La5PdAg4 in P4/mmm | r2SCAN meta-GGA | optical dielectric constant (real part, 633 nm) -1.0 | imaginary part of the relative permittivity at 633 nm 11
Ta4InGeN2 in P-6m2, on the lattice of V4InGeN2 | DFT (PBEsol) | electron-phonon resistivity at 300 K 31.0 μΩ·cm
Mo$_{0.85}$Pt$_{0.15}$S$_2$ in R3m, no. 160, random alloy | r2SCAN+rVV10 | E$_{mix}$ 34.9 meV per atom | ΔH$_{mix}$/[x(1 − x)] 0.821 eV per shared site | net spin moment m$_s$ 0.03 μ_B/atom | crystal density 5.22 g/cm³ | relative excess volume V^E/V$_{Vegard}$ 2.8 %
ordered W$_{0.5}$Mo$_{0.5}$O$_3$ in R3m, no. 160, holes | r2SCAN + SOC | Seebeck coefficient S at T = 600 K and doping concentration 1e+18 cm⁻³ 821 μV K⁻¹ | Seebeck coefficient S at T = 600 K and doping concentration 1e+19 cm⁻³ 622 μV K⁻¹ | Seebeck coefficient S at T = 600 K and doping concentration 1e+20 cm⁻³ 424 μV K⁻¹ | Seebeck coefficient S at T = 600 K and doping concentration 1e+21 cm⁻³ 227 μV K⁻¹
MgYNO in Pca2$_1$, no. 29 | r2SCAN meta-GGA (remark: doubtful) | harmonic mean of the directional hole effective masses 0.460 m_e
Zr$_8$N$_5$ (201) surface in P$\bar{4}$m2, no. 115 | r2SCAN meta-GGA | specific surface energy 2.01 J m-2
Sc$_2$Ir$_5$InSi$_2$ in P4/mbm, no. 127 | r2SCAN meta-GGA | G-modulus 106 GPa | Young modulus 273 GPa | Poisson ratio 0.28 | crystal density 12.9 g/cm³ | bulk modulus 209 GPa | universal anisotropy factor A$_U$ 0.05
C$_6$H$_4$ClNO$_2$ in P$\bar{1}$, no. 2 | HSE06+D3 | calculated lowest direct bandgap 4.657 eV
MgAl2S4 in Pnma, S vacancy, site 8d at 0.16 0.5 0.24, in the growth that favours it most | r2SCAN with HSE06 band edges (remark: further charges may be stable) | formation energy with the Fermi level at midgap 1.21 eV
Sn$_4$As$_2$P in I$\bar{4}$2m, no. 121 | r2SCAN+rVV10 | unscreened free-electron (Drude) plasma energy 3.37 eV | minimum Drude plasma frequency over polarization directions 3.22 eV | lowest volume plasmon energy E$_p$ 15.01 eV | opaque-surface solar absorptance α$_{sol}$ 51 % | visible light transmission (VLT) through a 10 nm film 26 % | bandwidth of hyperbolic dispersion 0.00 eV
chalcopyrite CuGaTe$_2$ in I$\bar{4}$2d, no. 122 | r2SCAN+rVV10 | cell volume per atom 26.9 Å^3/atom
K$_2$CuAuCl$_6$ in I4/mmm, no. 139 | EV93 | E$_{onset}$ (α = 10 μm⁻¹) 0.381 eV | refractive index at 589 nm 0.889 | optical constant k at λ = 589 nm 0.852 | refractive index at 193 nm 1.721 | optical constant k at λ = 193 nm 0.182
Na$_3$Ni(CO$_3$)(PO$_4$) in P2$_1$/m, no. 11 | r2SCAN+U | valence-band separation E$_{v1}$ − E$_{v2}$ within the VBM spin channel 0.00 eV
Zr2CoCu in P4/mmm | r2SCAN meta-GGA | imaginary part of the interband dielectric function at 0.5 eV 45 | imaginary part of the interband dielectric function at 0.75 eV 41 | imaginary part of the interband dielectric function at 1 eV 30 | imaginary part of the interband dielectric function at 1.25 eV 22 | imaginary part of the interband dielectric function at 1.5 eV 16 | imaginary part of the interband dielectric function at 2 eV 13
PbGe$_{14}$Si in P3m1, no. 156, external pressure of 3 GPa | OFR2 | DOS near E$_F$ (about ±0.4 eV) 0.110 states/eV per atom
gray As in R-3m | r2SCAN+rVV10 | unscreened free-electron (Drude) plasma energy 2.63 eV | minimum Drude plasma frequency over polarization directions 2.45 eV | opaque-surface solar absorptance α$_{sol}$ 47 % | visible light transmission (VLT) through a 10 nm film 18 % | bandwidth of hyperbolic dispersion 0.00 eV | mean ε2 over 800–2500 nm (interband only, no Drude term) 29
Ca$_3$Pt$_7$Al$_2$ (0001) surface in R$\bar{3}$m, no. 166, a half-occupied layer of Pt termination above Ca | r2SCAN meta-GGA | Δz of surface Pt (positive away from the slab center) -0.02 Å
orthorhombic NiSi in Pnma, no. 62, +2% biaxial strain parallel to (100) | HSE03 (remark: without LO-TO splitting) | ω$_{max}$(Γ) 404 cm⁻¹; vs measured: NiSi (Pnma): highest zone-centre phonon = 398 cm⁻¹ (film, Raman scattering at room temperature)
C$_{13}$H$_{17}$BrClNO$_2$ in P2$_1$, no. 4 | r2SCAN+rVV10 | electron occupation of the 2p subshell per nitrogen atom 3.5 | nitrogen 2p band centre (filled states only, valence band top at zero) -2.95 eV | electron occupation of the 4p subshell per bromine atom 5.1 | bromine 4p band centre (filled states only, valence band top at zero) -1.52 eV | electron occupation of the 3p subshell per chlorine atom 5.2 | chlorine 3p band centre (filled states only, valence band top at zero) -2.19 eV
ZnBe$_2$Si$_3$N$_6$ in C222, no. 21 | r2SCAN meta-GGA | formation enthalpy -1.20 eV/atom
Ti$_2$Se$_2$S in R$\bar{3}$m, no. 166 | r2SCAN+rVV10 | exfoliation energy 24.4 meV/Å² | energy cost per atom of exfoliating a layer 52 meV per atom | monolayer DOS at E$_F$ 0.46 per eV per atom | single-layer work function Φ 5.31 eV | monolayer thickness t (top to bottom atomic plane) 5.85 Å
AgCd2InSe4 in I-42m, (001) surface, ending in half a plane of Cd over 2 Se | r2SCAN+rVV10 | specific surface energy 0.54 J m-2
SrY2Si3O10 in P21/m | r2SCAN meta-GGA | ΔE(VB1–VB2) 0.00 eV
Sc2TiTe4 in C2/m | r2SCAN+rVV10 | principal EFG component V$_{zz}$ at the Sc site -1.40 ×10²¹ V/m² | EFG asymmetry parameter η at the Sc site 0.07 | magnitude of C$_Q$(Sc) 7.46 MHz | frequency of the uppermost Sc NQR line 1.60 MHz | principal EFG component V$_{zz}$ at the Ti site -4.29 ×10²¹ V/m² | EFG asymmetry parameter η at the Ti site 0.15